First-principles data

Within optB86b-vdW, rutile MgF2 in P42/mnm is found to have a C33 of 197 GPa, a C44 of 53.3 GPa and a C66 of 94.4 GPa. Experimentally, it has a C33 of 204.9 GPa (single crystal, 300 K), a C44 of 56.64 GPa (single crystal, 300 K) and a C66 of 97.8 GPa (single crystal, 298 K, ultrasonic pulse).
Within GGA-PBEsol, ZrCuAl in P6<sub>3</sub>/mmc is found to have a C33 of 148.8 GPa, a C44 of 80.79 GPa, an intraband plasma frequency ω<sub>p</sub> (isotropic average) of 3.772 eV, an ω<sub>p</sub> (basal plane) of 3.397 eV, a c-axis unscreened plasma energy of 4.429 eV and a ρ<sub>0λ</sub> averaged over transport directions of 11.53 10⁻¹⁶ Ω m².
Gd<sub>2</sub>Pd<sub>6</sub>In in P-3m1 was studied in HSE, where its C33 equals 129.2 GPa, its C44 equals 13.36 GPa, its highest spin moment of any atom equals 7.098 μB, its ν<sub>VRH</sub> equals 0.392, its polycrystalline P-wave velocity equals 3.726 km/s and its v<sub>t</sub> (polycrystal) equals 1.568 km/s.
cubic potassium tantalum oxide was studied in GGA-PBEsol, where its C33 equals 454 GPa, its C44 equals 99.6 GPa and its C66 equals 99.6 GPa. Experiment gives it a C44 of 109 GPa (at room temperature).
Within GGA-PBEsol, ordered Ge<sub>0.75</sub>Si<sub>0.25</sub> in R3m is found to have a C33 of 161.0 GPa, a C44 of 47.67 GPa, a ν<sub>VRH</sub> of 0.212, a Vickers hardness (empirical model) of 8.016 GPa, a polycrystalline P-wave velocity of 5.593 km/s and a v<sub>t</sub> (polycrystal) of 3.382 km/s.
galena (lead sulphide) was studied in revTPSS, where its C33 equals 141 GPa, its C44 equals 17.4 GPa and its C66 equals 17.4 GPa. In experiments on PbS (Fm-3m), the C44 is 24.8 GPa (300 K).
Within r²SCAN, In<sub>4</sub>PAs<sub>2</sub>Sb in I-4 is found to have a C33 of 80.71 GPa, a C44 of 37.08 GPa, a ν<sub>VRH</sub> of 0.284, a Vickers hardness (empirical model) of 4.256 GPa, a polycrystalline P-wave velocity of 4.163 km/s and a v<sub>t</sub> (polycrystal) of 2.287 km/s.
Within GGA-PBEsol, BaIrGaO<sub>6</sub> in P312 is found to have a C33 of 91.94 GPa, a C44 of 29.86 GPa, a ν<sub>VRH</sub> of 0.344, a polycrystalline P-wave velocity of 4.531 km/s, a v<sub>t</sub> (polycrystal) of 2.207 km/s and an elastic-constant Debye temperature T<sub>D</sub> of 302.0 K.
CsRu2P2 in I4/mmm was studied in HSE, where its C33 equals 58.34 GPa, its C44 equals 17.99 GPa, its ν<sub>VRH</sub> equals 0.246, its polycrystalline P-wave velocity equals 4.285 km/s, its v<sub>t</sub> (polycrystal) equals 2.487 km/s and its elastic-constant Debye temperature T<sub>D</sub> equals 289.8 K.
RuRh4Al5 in P4/mmm was studied in GGA-PBEsol, where its C33 equals 376.4 GPa, its C44 equals 120.1 GPa, its ν<sub>VRH</sub> equals 0.264, its polycrystalline P-wave velocity equals 6.753 km/s, its v<sub>t</sub> (polycrystal) equals 3.825 km/s and its elastic-constant Debye temperature T<sub>D</sub> equals 536.9 K.
BaSr<sub>2</sub>InO in P4/mmm was studied in GGA-PBEsol, where its C33 equals 73.50 GPa, its C44 equals 28.02 GPa, its intraband plasma frequency ω<sub>p</sub> (isotropic average) equals 2.881 eV, its ω<sub>p</sub> (basal plane) equals 3.043 eV, its c-axis unscreened plasma energy equals 2.525 eV and its ρ<sub>0λ</sub> averaged over transport directions equals 21.54 10⁻¹⁶ Ω m².
Within GGA-PBEsol, TaMo<sub>4</sub>CN<sub>4</sub> in P3m1 is found to have a C33 of 809.5 GPa, a C44 of 171.4 GPa, a ν<sub>VRH</sub> of 0.258, a polycrystalline P-wave velocity of 7.970 km/s, a v<sub>t</sub> (polycrystal) of 4.551 km/s and an elastic-constant Debye temperature T<sub>D</sub> of 696.6 K.